Calculated properties

melt-quenched amorphous Ga22Ge15Se63 by r²SCAN+rVV10 (remark: a learned potential made the glass) → lattice vibrational entropy at 300 K 4.65 k_B per atom, zero-point energy 28.5 meV atom⁻¹
Ta2Rh2In, (001) film, about 8 Å thick (on the ordered crystal's own axes) by PBEsol+DMFT → γ 11.570 mJ/(mol K²)
Sc5Si3 (P63/mcm, hexagonal), element: Sc by a learned potential, harmonic, at constant volume, without any electrons' part, on a structure that the potential relaxed and DFT didn't → harmonic phonon heat capacity at 298 K calculated with a machine-learned potential 179.2 J/(mol K)
potassium indium pyrophosphate (KInP2O7) (P21/c, monoclinic) by r2SCAN → entropy of lattice vibrations at 50 K 21 J/(mol K), entropy of lattice vibrations at 100 K 65 J/(mol K), entropy of lattice vibrations at 200 K 146 J/(mol K), entropy of lattice vibrations at 298 K 212 J/(mol K), entropy of lattice vibrations at 600 K 362 J/(mol K), entropy of lattice vibrations at 1000 K 490 J/(mol K)
Ti2ON (R-3m) by r²SCAN, harmonic → upper edge divided by lower edge of the lowest-frequency gap in the r2SCAN phonon spectrum (set to 1 without a gap) 1.04, vibrational zero-point energy at the r²SCAN level 68.2 meV atom⁻¹, S_vib(298 K, r2SCAN) 67.6 J/(mol K), r2SCAN harmonic volumetric specific heat at 298 K 3.26 MJ/(m³·K)
Ti4PdZn3 (Pmma, orthorhombic) by r2SCAN → E_hull 37 meV atom⁻¹, cohesive energy (E_coh) 3.72 eV per atom, total DOS at the Fermi energy 0.65 per eV per atom, γ_band 12.16 mJ/(mol K²), volumetric mass density 6.64 g/cc
BaCeI4 (C2/c, monoclinic) by r²SCAN+U → E_hull 0.0 meV atom⁻¹, total DOS at the Fermi energy 0.53 per eV per atom, γ_band 7.50 mJ/(mol K²), volumetric mass density 5.13 g/cc, Fermi-level DOS including spin-orbit effects 0.51 per eV per atom
Gd2S3-type yttrium sesquioxide (Y2O3) by r2SCAN → molar heat capacity at constant volume at 50 K 13.5 J/(mol K), molar heat capacity at constant volume at 100 K 42.0 J/(mol K), molar heat capacity at constant volume at 200 K 83.0 J/(mol K), molar heat capacity at constant volume at 298 K 101.5 J/(mol K), molar heat capacity at constant volume at 600 K 118.0 J/(mol K), molar heat capacity at constant volume at 1000 K 122.0 J/(mol K); vs experiment: Y2O3 (Ia-3): heat capacity = 102 J/(mol K) (298.15 K, evaluated compilation)
La4CuAg (P4/mmm, tetragonal) by r2SCAN → E_hull 21 meV atom⁻¹, cohesive energy (E_coh) 3.87 eV per atom, total DOS at the Fermi energy 0.98 per eV per atom, γ_band 13.92 mJ/(mol K²), volumetric mass density 6.65 g/cc
Zr2Pd4ZnAl (P-3m1, trigonal) by r2SCAN → E_hull 15 meV atom⁻¹, cohesive energy (E_coh) 4.87 eV per atom, total DOS at the Fermi energy 0.61 per eV per atom, γ_band 11.60 mJ/(mol K²), volumetric mass density 8.55 g/cc
ScRu3Au (P21/c, monoclinic) by PET-MAD, harmonic, at constant volume, on a structure that the potential relaxed and DFT didn't → harmonic phonon heat capacity at 298 K calculated with a machine-learned potential 117.5 J/(mol K)
Ni3Pt3Al2 (Fmmm, orthorhombic) by PBEsol+DMFT → γ 35.864 mJ/(mol K²)
rhombohedral barium metatitanate (BaTiO3), at 10 GPa by PBEsol → isotropically averaged linear thermal expansion coefficient (TEC) at 300 K 11.12 ×10⁻⁶ K⁻¹, thermodynamic Grüneisen parameter γ_th at 300 K 2.689, C_p at 300 K 102.30 J/(mol K), entropy at 298.15 K 102.65 J/(mol K); vs experiment: BaTiO3 (P4mm) at ambient pressure: standard entropy = 107.9 J/(mol K) (298 K); BaTiO3 (phase not stated) at ambient pressure: linear thermal expansion coefficient = 10 10⁻⁶/K (273 to 1273 K, mean linear); BaTiO3 (tetragonal perovskite, P4mm) at ambient pressure: Grüneisen parameter = 1 (293 K); BaTiO3 (tetragonal, P4mm) at ambient pressure: heat capacity = 102 J/(mol K)
GaAl5N5As (R3, rhombohedral) by r2SCAN → lowest ω_opt(Γ) (< 0 if imaginary) 148.9 cm⁻¹, isotropically averaged linear thermal expansion coefficient (TEC) at 300 K 3.801 ×10⁻⁶ K⁻¹, thermodynamic Grüneisen parameter γ_th at 300 K 0.811, C_p at 300 K 206.9 J/(mol K), entropy at 298.15 K 167.6 J/(mol K)
Au5In2Ga (P1) by r2SCAN → E_hull 43 meV atom⁻¹, cohesive energy (E_coh) 3.25 eV per atom, total DOS at the Fermi energy 0.33 per eV per atom, γ_band 6.16 mJ/(mol K²), volumetric mass density 13.62 g/cc, spin-orbit-corrected formation energy per atom -0.157 eV per atom
Ta2VC3 (P4/nmm, tetragonal) by PBEsol+DMFT → γ 6.186 mJ/(mol K²)
RuNi4 (Immm) by PBEsol+DMFT → γ 27.745 mJ/(mol K²)
PdSbTe (P3m1, trigonal) by r2SCAN → E_hull 74 meV atom⁻¹, cohesive energy (E_coh) 3.27 eV per atom, total DOS at the Fermi energy 0.44 per eV per atom, γ_band 3.09 mJ/(mol K²), volumetric mass density 7.99 g/cc, spin-orbit-corrected formation energy per atom -0.297 eV per atom
chalcopyrite LiGaTe2 (I-42d) by PBEsol → isotropically averaged linear thermal expansion coefficient (TEC) at 300 K 9.252 ×10⁻⁶ K⁻¹, thermodynamic Grüneisen parameter γ_th at 300 K 0.620, C_p at 300 K 93.48 J/(mol K), entropy at 298.15 K 154.04 J/(mol K); vs experiment: linear thermal expansion coefficient = 9.8 10⁻⁶/K (chalcopyrite, 303 to 563 K, variable-temperature powder XRD)
CsNp(PO4)2 (P-3, trigonal) by r2SCAN → entropy of lattice vibrations at 50 K 43 J/(mol K), entropy of lattice vibrations at 100 K 102 J/(mol K), entropy of lattice vibrations at 200 K 199 J/(mol K), entropy of lattice vibrations at 298 K 275 J/(mol K), entropy of lattice vibrations at 600 K 442 J/(mol K), entropy of lattice vibrations at 1000 K 583 J/(mol K)
Sc5CoAu4 (P4/mmm, tetragonal) by r2SCAN → E_hull 11 meV atom⁻¹, cohesive energy (E_coh) 4.60 eV per atom, total DOS at the Fermi energy 0.59 per eV per atom, γ_band 13.9 mJ/(mol K²), volumetric mass density 9.53 g/cc, spin-orbit-corrected formation energy per atom -0.775 eV per atom
HfTiNbC3 (I4mm, tetragonal) by PBEsol+DMFT → γ 3.804 mJ/(mol K²)
suolunite (Ca2Si2O5(OH)2·H2O) (Fdd2) by r2SCAN → molar heat capacity at constant volume at 50 K 29 J/(mol K), molar heat capacity at constant volume at 100 K 91 J/(mol K), molar heat capacity at constant volume at 200 K 176 J/(mol K), molar heat capacity at constant volume at 298 K 227 J/(mol K), molar heat capacity at constant volume at 600 K 309 J/(mol K), molar heat capacity at constant volume at 1000 K 349 J/(mol K)
Co2Ni4Zn (C2/m) by r2SCAN → E_hull 55 meV atom⁻¹, cohesive energy (E_coh) 4.25 eV per atom, total DOS at the Fermi energy 0.81 per eV per atom, γ_band 13.37 mJ/(mol K²), volumetric mass density 9.12 g/cc
MgPdSn (P-62m, hexagonal) by r2SCAN → E_hull 31 meV atom⁻¹, cohesive energy (E_coh) 3.54 eV per atom, total DOS at the Fermi energy 0.28 per eV per atom, γ_band 2.01 mJ/(mol K²), volumetric mass density 7.31 g/cc, spin-orbit-corrected formation energy per atom -0.516 eV per atom
Ti4Sn (Imma, orthorhombic) by PBEsol+DMFT at 600 K with a fixed double counting → DMFT magnetic-ion character of the band-edge states (lesser of the two edge values, 0 if there is no gap or a broad band defines it) 0.00 %, electronic heat capacity coefficient by DMFT 24.65 mJ/(mol K²)
YSc3P4 (Pm-3m) by r2SCAN → isotropically averaged linear thermal expansion coefficient (TEC) at 300 K 9.704 ×10⁻⁶ K⁻¹, thermodynamic Grüneisen parameter γ_th at 300 K 1.520, C_p at 300 K 180.96 J/(mol K), entropy at 298.15 K 198.08 J/(mol K)
Zr2VCo2 (Immm, orthorhombic) by r2SCAN → E_hull 68 meV atom⁻¹, cohesive energy (E_coh) 5.29 eV per atom, total DOS at the Fermi energy 0.90 per eV per atom, γ_band 10.60 mJ/(mol K²), volumetric mass density 7.40 g/cc
Pd2CuSn (Pmmn, orthorhombic) by r2SCAN → E_hull 10 meV atom⁻¹, cohesive energy (E_coh) 4.22 eV per atom, total DOS at the Fermi energy 0.39 per eV per atom, γ_band 3.72 mJ/(mol K²), volumetric mass density 10.69 g/cc, spin-orbit-corrected formation energy per atom -0.381 eV per atom; vs experiment: Pd2CuSn (cabriite, Pmmm): density = 10.73 g/cm³ (X-ray density)
CuZnW2O8 (P1) by r²SCAN+U, quasi-harmonic to first order, at constant pressure, with the electrons' part, if any → isobaric heat capacity Cp at 300 K from r2SCAN with a Hubbard U correction 224 J/(mol K)
HfSeH2 (R3m, rhombohedral) by PET-OMAD-S (machine-learned potential) → entropy at 298.15 K 66.40 J/(mol K)
Ti4TaC4 (I4/m, tetragonal) by r²SCAN+DMFT at 600 K with a fixed double counting → DMFT magnetic-ion character of the band-edge states (lesser of the two edge values, 0 if there is no gap or a broad band defines it) 0.00 %, electronic heat capacity coefficient by DMFT 8.73 mJ/(mol K²)